First-principles data

When tetragonal Ga₂Te₂Se in I4₁md, #109 is calculated with WC, the volume per atom is 34.0 Å3/atom. We ran r2SCAN+rVV10 on triclinic PdCu₃SbSe₅ in P1, #1 and found that its volume per atom is 22.3 Å3/atom. We ran r2SCAN+rVV10 on orthorhombic BiNa₂Fr in Pmmn, #59 and found that its volume per atom is 40.9 Å3/atom. As measured, ZnCu2Ni (P4/mmm) has a volume of 12.01 Å³/atom (diffraction). When tetragonal ZnCu₂Ni in P4/mmm, #123 is calculated with r2SCAN meta-GGA, the volume per atom is 11.5 Å3/atom. When a statistically disordered mixed crystal of Ge₀.₉₃₈Mg₀.₀₆₂Se in Pnma, #62 is calculated with r2SCAN+rVV10, the volume per atom is 23.6 Å3/atom. We ran r2SCAN meta-GGA on Ti32Ge4Si28O in P1 (no spin) and found that its volume per atom is 14.8 Å3/atom. We ran MS1 on V2MoCr in F-43m (+3% biaxial strain in the (001) plane) and found that its volume per atom is 13.8 Å3/atom. When B20 chromium monogermanide is calculated with DFT-LDA (remark: doubtful), the volume per atom is 12.6 Å3/atom. When orthorhombic PbSn₂SiO₈ in Imm2, #44 is calculated with DFT (PBEsol), the volume per atom is 11.5 Å3/atom. We ran PBE+U on Ni3Fe2VO8 in R-3m and found that its volume per atom is 10.6 Å3/atom. We ran SevenNet-0 (machine-learned potential) on rhombohedral FeCr₃Ta₂ in R3̄m, #166 and found that its volume per atom is 13.7 Å3/atom. We ran r2SCAN+U+rVV10 on rhombohedral VNa₃K₃Br₈ in R3̄m, #166 and found that its volume per atom is 30.9 Å3/atom. When Pb2CaNSb in P4/mmm is calculated with DFT (PBEsol), the volume per atom is 24.0 Å3/atom. We ran r2SCAN+D4 on W2Si3As3S4 in P-6 and found that its volume per atom is 21.4 Å3/atom. When MnIrSi in P-62m is calculated with r2SCAN meta-GGA, the volume per atom is 14.0 Å3/atom. When trigonal HgNbZrC in P3̄m1, #164 is calculated with r2SCAN meta-GGA, the volume per atom is 16.9 Å3/atom. When Tl3PuSb2Se6 in C2/m is calculated with r2SCAN+rVV10, the volume per atom is 28.9 Å3/atom. When monoclinic VRaTlS₄ in P2₁/m, #11 is calculated with r2SCAN+rVV10, the volume per atom is 28.3 Å3/atom. We ran r2SCAN meta-GGA on hexagonal Al₅Zn in P6₃/mmc, #194 and found that its volume per atom is 15.7 Å3/atom. When orthorhombic Pb₂CaBa₃ in Ibam, #72 is calculated with r2SCAN meta-GGA, the volume per atom is 44.0 Å3/atom. We ran r2SCAN meta-GGA on monoclinic CuBi₃S₅ in C2/m, #12 and found that its volume per atom is 24.3 Å3/atom. When tetragonal GaIn₂N₃ in I4̄m2, #119 is calculated with r2SCAN meta-GGA, the volume per atom is 14.1 Å3/atom. When Li5AgCu in Imm2 is calculated with r2SCAN meta-GGA, the volume per atom is 15.8 Å3/atom. Experiment gives unstrained PdTe (P63/mmc) a volume of 21.17 Å³/atom (diffraction). We ran HISS on kotulskite (PdTe) in P63/mmc (-1.5% uniaxial strain along [0001]) and found that its volume per atom is 21.1 Å3/atom. We ran r2SCAN meta-GGA on Sc6Pt2In in Immm and found that its volume per atom is 21.8 Å3/atom. When orthorhombic WSiC₂ in Pmn2₁, #31 is calculated with r2SCAN meta-GGA, the volume per atom is 11.6 Å3/atom. As measured, unstrained InTaO4 (P2/c) has a volume of 11.98 Å³/atom (diffraction). We ran r2SCAN meta-GGA on wolframite indium orthotantalate (+0.5% biaxial strain in the (001) plane) and found that its volume per atom is 12.2 Å3/atom. When InGa3P4 in P3m1 is calculated with HSE06 hybrid DFT, the volume per atom is 21.7 Å3/atom. We ran r2SCAN+U on orthorhombic Ni₂ZnTeO₆ in Pnnm, #58 and found that its volume per atom is 10.9 Å3/atom. We ran rev-vdW-DF2 on orthorhombic AlAu₂Y₂ in Cmmm, #65 and found that its volume per atom is 22.2 Å3/atom. When cubic OsSrRb₂O₆ in Fm3̄m, #225 is calculated with SevenNet-l3i5+D3(BJ) (machine-learned potential), the volume per atom is 16.5 Å3/atom. When a statistically disordered mixed crystal of Ta₀.₇₅V₂.₂₅B₂ in P4/mbm, #127 is calculated with r2SCAN meta-GGA, the volume per atom is 10.5 Å3/atom.